Simulation summary

CsLuMgS3 in Cmcm | DD-r2SCANH with spin-orbit coupling | DD-r²SCANH direct–fundamental gap difference Eg,dir − Eg 0.09 eV
alpha-Sn, biaxially strained by +0.5% in the (001) plane | GFN1-xTB (tight binding) | minimum optical phonon frequency ω_min at the Γ point (imaginary modes negative) 211.8 cm-1
ZnSO4 in Pnma | G₀W₀@r2SCAN | G0W0-corrected r2SCAN minimum direct band gap 7.64 eV | G₀W₀/r²SCAN gap difference Eg(direct) − Eg(fundamental) 0.10 eV
CdZnS2 in R3m | DFT (PBE) | atomic volume 23 Å3/atom
TaI3F6 in P1 | r2SCAN+D4 | calculated density 4.50 g/cm³
Cu2PdTi6 in I4/mmm, no. 139 | r2SCAN meta-GGA | theoretical band gap 0.0 eV
CsRbO6Cl2 in R3m | MACE-MPA-0 (machine-learned potential) | elastic constant C44 8.43 GPa | maximum zone-centre phonon frequency ω_max of the modelled cell 928.9 cm-1 | Poisson's ratio from the Hill-averaged bulk and shear moduli 0.294 | polycrystalline longitudinal sound velocity 2.709 km/s | isotropic aggregate VS 1.464 km/s | Debye temperature (elastic) 176.2 K
TiV2Ru5Ge2 in P4/mbm | r2SCAN meta-GGA | magnetic moment per atom 0.2 Bohr magnetons per atom
RhSc2O2 in I4/mmm, no. 139 | r2SCAN+rVV10 | maximum on-site magnetic moment 0.48 μ_B | saturation magnetization 0.08 T | absolute spin polarisation at the Fermi level 77 % | energy of the lowest non-ferromagnetic order relative to the ferromagnetic state 8 meV per magnetic atom
IrBaF6 in R-3m, no. 166 | DFT (PBE) | atomic volume 15 Å3/atom; vs expt.: IrBaF6 (R-3): volume 14.38 Å³/atom (293 K, diffraction)
LaNa3Sb2 in P2_1/m, no. 11 | r2SCAN+rVV10 | signed distance to the hull of all other phases (positive above) 47 meV/atom
CaLiAs in Pnma, no. 62 | DFT (PBE) | atomic volume 21 Å3/atom
Pd in Fm-3m, no. 225, [001] axis strained uniaxially by +2.4% | MEAM (force field) | atomic volume 15 Å3/atom; vs expt.: unstrained Pd (Fm-3m): volume 14.75 Å³/atom (diffraction)
Sr2FeInO5 in Pnma | r2SCAN+U | calculated density 5.32 g/cm³ | signed distance to the hull of all other phases (positive above) 26 meV/atom
alpha-GeTe in R3m, no. 160, under 4.5 GPa | DFT (PBEsol) (remark: doubtful: the gap is so narrow that the bands may be crossed or inverted) | theoretical direct band gap 0.169 eV
RbScAs2O7 in P21/c | r2SCAN meta-GGA | atomic volume 16 Å3/atom; vs expt.: volume 15.93 Å³/atom (293 K, diffraction)
Ag2O, thin film exposing the (111) face, thickness ~8 Å, Se replacing the outermost O atoms | HSE06@PBE | theoretical direct band gap 2.147 eV
PdLi4N2 in Immm, no. 71 | r2SCAN meta-GGA | magnetic moment per atom 0.0 Bohr magnetons per atom
SiH2 in Pnma, no. 62 | r2SCAN+rVV10 | magnetic moment per atom 0.0 Bohr magnetons per atom
HgCd2S2Se in I-4m2, no. 119 | PET-MAD-S 1.6 (machine-learned potential) | minimum optical phonon frequency ω_min at the Γ point (imaginary modes negative) 28.62 cm-1 | Tr(κL)/3 at 300 K 1.203 W/(m K) | lattice contribution to the thermal conductivity normal to the c axis at 300 K 1.407 W/(m K) | κl,avg (300 K, no isotope scattering) 1.214 W/(m K)
ilmenite NbNaO3 | HSE06 hybrid DFT | theoretical band gap 5.7 eV; vs expt.: NbNaO3 (Pbcm): band gap 3.48 eV
Li2SnI6 in P-31m | r2SCAN+rVV10 | magnetic moment per atom 0.0 Bohr magnetons per atom
rock-salt MgS in Fm-3m | GW (G₀W₀@PBEsol) | theoretical band gap 4.2 eV
3C-SiC grown at T = 1200 °C with anion share 0.9 and doped with Al to a concentration of 10^16.5 cm^-3 | HSE06 defect energies in mass action | log10 of the p-type carrier density in 1/cm³ 16.49 | supersaturation of the dopant -0.892 eV
ZrHfO4 in Pmmn, no. 59 | HSE06@PBE | theoretical direct band gap 6.255 eV
TiMo in Pm-3m | DFT (PBEsol) | a-axis lattice constant 3.125 Å | calculated density 7.824 g/cm³ | mean nearest-neighbour distance 2.706 Å
Sc4Lu3TlO12 in Pm, no. 6 | r2SCAN meta-GGA | formation energy from the elements -3.4 eV per atom
VSe2, isolated sheet, +1.5% equibiaxial in-plane strain | DFT (PBEsol) (remark: not the ground state; doubtful) | average DOS within approximately ±0.2 eV of the Fermi level 0.602 states/eV per atom
niobium-doped WSe2 with a dopant concentration of 10^20.7 cm⁻³, grown at 1100 °C and anion share 0.65 | HSE06 defect energies with mass action | log10 of the p-type carrier density in 1/cm³ 20.70 | log₁₀ solid solubility (cm⁻³) 21.03 | supersaturation of the dopant -0.228 eV
BaGe3Se6 in P1, no. 1 | HSE06 hybrid DFT | theoretical lowest direct bandgap 2.20 eV
SnLaLiTe in P4/nmm, no. 129 | DFT (PBE) | formation energy from the elements -1.0 eV per atom
D022 TaAl3 in I4/mmm | DFT (PBE) | formation energy from the elements -0.3 eV per atom; vs expt.: formation enthalpy -95.3 kJ/mol (298 K, Knudsen effusion mass spectrometry)